First-principles data

With r2SCAN+SOC, we obtain for electrons in hexagonal tungsten silicide [P6222] (remark: The undoped crystal's own electrons and holes change the coefficient by 10 μV/K or more up to 10¹⁹ per cm³ at 300 K, up to 10²⁰ at 600 K and up to 10²⁰ at 900 K, and the second set's often at heavier doping and lower temperature too. Those values, of which some even have their sign reversed, hang on the gap, and on giving electrons and holes the same relaxation time. HSE06 gives these bands a gap of 0.41 eV) a thermoelectric power at 900 K and a carrier density of 1e+18 cm⁻³ of 5 uV/K, a thermoelectric power at 900 K and a carrier density of 1e+19 cm⁻³ of -8 uV/K, a thermoelectric power at 900 K and a carrier density of 1e+20 cm⁻³ of -118 uV/K and a thermoelectric power at 900 K and a carrier density of 1e+21 cm⁻³ of -150 uV/K.
Calculations on Ca2PdZn2 [Immm] with PET-OMat-S (machine-learned potential) yield a softest optical mode frequency at q = 0 (negative if unstable) of 61.77 cm⁻¹.
Calculations on Sr2IrTaO6 [Fm-3m] with r2SCAN meta-GGA yield a formation energy per atom of -2.7 eV/atom.
With DD-RSH-CAM, we obtain for an aluminum dopant on a lithium site (Al_{Li}) in ferroelectric lithium metaniobate (remark: further charges may be stable) a (+/2+) double donor level above the valence band of 4.96 eV and a (+/2+) double donor level below the conduction band of 1.25 eV.
With r2SCAN meta-GGA, we obtain for ScRu2Al2 [P4/mbm] a mean Bader atomic volume of scandium of 11.1 Å^3, a mean Bader atomic volume of ruthenium of 25.4 Å^3 and a mean Bader atomic volume of aluminum of 7.3 Å^3.
Calculations on LaGeSe3 [P21/c] with r2SCAN+rVV10 yield a first-neighbor distance r(Ge–Se) of 2.33 Å and a first-neighbor distance r(La–Se) of 3.04 Å.
With r2SCAN meta-GGA, we obtain for TiVMnFe [F-43m] an interband ε_2 at 3 eV of 16 and an interband ε_2 at 5 eV of 9.7.
With Boltzmann equation in r2SCAN+U, we obtain for cobalt(III) phosphate (CoPO4) [Cc] a proportion of κ_lat due to intermode phonon tunnelling at 300 K (Boltzmann transport, r²SCAN+U) of 33.98 % and a mean relative phonon linewidth at 300 K (r2SCAN+U) of 7.3 %.
Calculations on dysprosium orthoaluminate (DyAlO3) [Pnma] with r2SCAN meta-GGA yield a compression modulus of 213 GPa.
With r2SCAN meta-GGA, we obtain for the (110) surface plane of Hf2MnIr [P4/mmm] (4.5 Å thin film) an average nearest-neighbor distance of 2.669 Å, a height difference between the highest and lowest nuclei in the film of 2.487 Å and a shortest nearest-neighbor distance of 2.664 Å.
With r2SCAN meta-GGA, we obtain for YbPt2B [P6222] a Fermi-level DOS including spin-orbit effects of 1.48 per eV per atom.
With r2SCAN meta-GGA, we obtain for HfTiCu2Ge4 [P4mm] an interband ε_2 at 3 eV of 18 and an interband ε_2 at 5 eV of 11.
Calculations on a zinc dopant on a gallium site (Zn_{Ga}) in Ga3AlP4 [I-42m] with a hydrogen-like model (on r2SCAN's band mass) (remark: a hydrogen-like estimate) yield a depth of the deepest CTL from the closest band edge of 0.07 eV and an E_A − E_V of 0.07 eV.
With OFR2, we obtain for Sc3CoPt2 [P4/mmm] ((001) plane strained biaxially by +0.75%) (remark: doubtful) a magnetic moment per atom of 0.1 Bohr magnetons per atom.
With r2SCAN meta-GGA, we obtain for BaMg2In [P4/nmm] an electric field gradient V_zz at Ba of 6.70 ×10²¹ V/m², a η of the EFG at Ba of 0.00, a Ba NQCC (absolute value) of 38.2 MHz, a highest ν_NQR(Ba) of 19.1 MHz, an electric field gradient V_zz at In of 1.88 ×10²¹ V/m² and a η of the EFG at In of 0.00.
Calculations on CdLa3O [Pm-3m] (ε_[110] = -1%, uniaxial) with r2SCAN meta-GGA (remark: without LO-TO splitting) yield a highest phonon wavenumber at q = 0 (without LO–TO splitting) of 343 cm⁻¹.
With r2SCAN meta-GGA, we obtain for AgGa3Al12 [P4/mmm] (remark: elastically unstable) a ρ of 3.98 g/cc.
Measurements on YBi (Fm-3m) find a band gap of 0 eV (metallic, no gap). Calculations on yttrium monobismuthide (YBi) [P63/mmc] with HSE06 hybrid DFT yield a calculated E_g (with SOC) of 0.00 eV.
Experimentally, Zn2Ti3O8 (P4332) has a density of 4.52 g/cm³ (ordered spinel, X-ray density). With r2SCAN meta-GGA, we obtain for Zn2Ti3O8 [P4332] a hull distance of 0.0 meV/atom, a cohesive energy (E_coh) of 5.88 eV/atom and a ρ of 4.55 g/cc.
With HSE06+SOC, we obtain for SrCa3Sn2 [Pmc21] an intrinsic Seebeck coefficient along the c axis at 300 K of 715 uV/K, an intrinsic Seebeck coefficient along the c axis at 600 K of 340 uV/K and an intrinsic Seebeck coefficient along the c axis at 900 K of 190 uV/K.
Calculations on Li2MoO3 [C2/m] with r2SCAN+U yield an avg. Bader charge (Li) of 0.90 e, an avg. Bader charge (Mo) of 2.25 e and an avg. Bader charge (O) of -1.35 e.
Calculations on CuCr2PuO8 [Cmmm] with r2SCAN+U yield an electric field gradient V_zz at Cu of -6.85 ×10²¹ V/m², a η of the EFG at Cu of 0.00, a Cu NQCC (absolute value) of 36.4 MHz, a highest ν_NQR(Cu) of 18.2 MHz, an electric field gradient V_zz at Cr of -4.37 ×10²¹ V/m² and a η of the EFG at Cr of 0.79.
Calculations on C6H4KN3O3S [P212121] with r2SCAN+rVV10 yield an elastic shear modulus of 10.9 GPa, a Young's modulus E of 27.9 GPa, a Poisson ratio (ν) of 0.28, a ρ of 1.96 g/cc, a bulk modulus (K) of 20.7 GPa and a universal anisotropy index A^U of 0.46.
With r2SCAN meta-GGA, we obtain for SrCu3Hf4O12 [Im-3] a stiffness matrix element C11 of 383 GPa, a stiffness matrix element C12 of 122 GPa and a stiffness matrix element C44 of 88.8 GPa.